Crystal; Symmetry; Case; Method; Remark; Result; observed
Sc3Hf3FeTe2; Amm2, No. 38; -; r2SCAN; -; "elastic constant (C11) 126 GPa; elastic constant (C12) 60.0 GPa; elastic constant (C13) 55.0 GPa; elastic constant (C22) 156 GPa; elastic constant (C23) 81.1 GPa; elastic constant (C33) 162 GPa"; -
Al0.4375Ga0.5625N/Al0.0625Ga0.9375N on GaN(10−10); -; -; HSE06+SOC; this method failed a lab check: barrier for holes; hole barrier from the first layer into the second -0.212 eV; -
RbZn4As3; P4/mmm, No. 123; +1% (001) biaxial strain; MACE-MPA-0 (machine-learned potential); -; "energy relative to the unstrained cell 0.927 meV/atom; mean in-plane stress, positive in tension 0.620 GPa"; -
2H-SnS2; -; Er on Sn's site; r2SCAN+rVV10 with HSE06 band edges; 4f levels left out; "transition level above valence band (+1/0) 0.03 eV; transition level below conduction band (+1/0) 2.29 eV; transition level above valence band (0/-1) 0.55 eV; transition level below conduction band (0/-1) 1.77 eV"; -
BaNiF4 (barium nickel tetrafluoride); Cmc21, No. 36; -; r2SCAN+D4; -; formation energy -3.26 eV/atom; -
Rb3Li2RhF9; P-3m1, No. 164; -; r2SCAN; -; hole mass (in the ab plane) 20 m_e; -
C16H10ClCuN5O; P-1; -; r2SCAN+rVV10; -; mean electron effective mass 2.80 m_e; -
NbSe2/1L InSe; -; -; r2SCAN+rVV10; -; "unrelaxed work of separation 0.249 J/m²; spacing 3.38 Å; work function of the contact 5.80 eV; change of vacuum level on adding the sheet -0.207 eV"; -
YSc2InN4; Pmm2, No. 25; -2% (010) biaxial strain; PBEsol on HSE06 bands+SOC; -; "electron mobility at 300 K (mean over directions) 305.2 cm²/(V s); electron mobility at 300 K (in the strained plane, on average) 380.8 cm²/(V s); electron mobility at 300 K (normal to the strained plane) 154.1 cm²/(V s); hole mobility at 300 K (mean over directions) 150.4 cm²/(V s); hole mobility at 300 K (in the strained plane, on average) 204.1 cm²/(V s); hole mobility at 300 K (normal to the strained plane) 42.93 cm²/(V s)"; -
CuInTe2; I-42d; -; HSE06; -; calculated band gap 1.03 eV; band gap 0.95 eV
Cu2CdSiSe2Te2; C2; -; r2SCAN; without LO-TO splitting; highest zone-center phonon frequency 382 cm-1; -
La4MnCl5; C2/m; -; r2SCAN+rVV10; -; site moments (Mn) 2.40 μB; -
Sr2Al2SiO7; P21, No. 4; -; r2SCAN; -; mean electron effective mass 0.45 m_e; -
NaLi4Cu3F12; Im-3; -; r2SCAN; -; "electrons per atom (filled shells, Cu 3d) 8.9; band centre from the Fermi level (filled shells, Cu 3d) -2.05 eV; electrons per atom (filled shells, F 2p) 5.7; band centre from the Fermi level (filled shells, F 2p) -3.42 eV"; -
Ag3SO4F; P-43m, No. 215; under biaxial strain of -3.6% in the (001) plane, other dimensions fixed; HSE06; -; "calculated smallest direct gap 3.782 eV; hole mass (harmonic mean over directions) 1.210 m_e; energy relative to the unstrained cell 18.12 meV/atom; mean in-plane stress, positive in tension -5.676 GPa"; -
theta-aluminum(III) oxide; C2/m, No. 12; vacancy-Si pair (Va_Al–Si_Al); HSE06; "the host may rearrange around Si_Al–v_Al(+1); another spin is within 0.1 eV"; net spin moment (charge +1) 3 μB; -
Pr3Sb5O12; I-43m, No. 217; temperature: 300 K; r2SCAN; -; "median free path (heat carriers) 34 nm; median speed (heat carriers) 2.4 km/s; median lifetime (heat carriers) 10 ps"; -
Cs3KO; P63/mmc, No. 194; -; PBEsol; -; formation energy -0.67 eV/atom; -
LuInO3; Pnma, No. 62; -; r2SCAN; -; "mean Bader basin volume (Lu) 12.2 Å³; mean Bader basin volume (In) 11.2 Å³; mean Bader basin volume (O) 13.2 Å³"; -
Cs2Al2As2O7(110) surface; Imm2, No. 44; half a layer of CsO2 termination above As, from the bulk band edges; r2SCAN; -; surface ionization energy 5.97 eV; -
Cu2CdSiS4; Pmn21, No. 31; Cd-site Nb (Nb_Cd), 1 out of 4; HSE06; -; "calculated widest gap near the Fermi level 1.047 eV; calculated gap between filled and empty levels 0.938 eV; net spin moment of the cell 1 μB; largest spin moment on one atom 0.665 μB"; undoped Cu2CdSiS4 (orthorhombic, Pmn21): band gap 2.45 eV
LiNbO3-type magnesium titanium trioxide; R3c, No. 161; O-site N (N_O); r2SCAN with HSE06 band edges; -; "unpaired electrons (charge +3) 0.00; unpaired electrons (charge +2) 1; unpaired electrons (charge +1) 0.00; unpaired electrons (charge 0) 1; unpaired electrons (charge -1) 0.00"; -
ZrWMn4; F-43m, No. 216; -; r2SCAN-L; -; formation energy -0.01 eV/atom; -
Pr6Ti2O6S7; P21/m, No. 11; -; r2SCAN shifted to the HSE06 gap; 4f levels left out; "calculated onset above band gap 0.35 eV; onset of direct absorption at 10 per μm 3.12 eV; direct absorption at 589 nm 0.020 per μm; efficiency of an ideal solar cell 0.5 μm thick by direct absorption 14.1 %"; -
Hf5NbRu4; P4/mmm, No. 123; -; r2SCAN; -; "mean Bader charge (Hf) 1.40 e; mean Bader charge (Nb) -0.57 e; mean Bader charge (Ru) -1.61 e"; -
trigonal SnS2(0001) grown on α-Bi2Ti4O11(20-1); -; -; r2SCAN+rVV10; -; "work of separation 0.280 J/m²; shortest distance across 2.81 Å; interface dipole -0.0161 eV"; -
W2RhIr5(011) surface; Amm2, No. 38; 2 Ir termination above WIr; r2SCAN; -; work function 5.16 eV; -
CdSnAsSb; R3m, No. 160; under uniaxial strain of +1.5% in the [0001] direction; PBEsol+D3(BJ); -; volume 30.1 Å³/atom; -
BaPaBr6; C2/m, No. 12; -; r2SCAN+rVV10 shifted to the HSE06 gap; -; "onset of direct absorption at 1 per μm 4.45 eV; calculated onset above band gap 1.24 eV; onset of direct absorption at 10 per μm 5.74 eV; direct absorption at 589 nm 0.00 per μm; efficiency of an ideal solar cell 0.5 μm thick by direct absorption 0.2 %"; -
ordered GeTe0.25Se0.75; R3m, No. 160; hole carriers; r2SCAN+SOC; The undoped crystal's own electrons and holes change the coefficient by 10 μV/K or more up to 10¹⁸ per cm³ at 300 K, up to 10¹⁹ at 600 K and up to 10²⁰ at 900 K, and the second set's often at heavier doping and lower temperature too. Those values hang on the gap, and on giving electrons and holes the same relaxation time. r2SCAN usually makes a gap too narrow. HSE06 gives these bands a gap of 0.21 eV; "highest power factor over relaxation time (300 K) 13 ×10¹⁰ W/(m K² s); highest power factor over relaxation time (600 K) 37 ×10¹⁰ W/(m K² s); highest power factor over relaxation time (900 K) 60 ×10¹⁰ W/(m K² s)"; -
ScZrZn17; R3m; -; r2SCAN; -; states at the Fermi level 0.20 per eV per atom; -
HfPd3/AlN(0001) Schottky junction; -; -; r2SCAN; -; interface energy 2.24 J/m²; -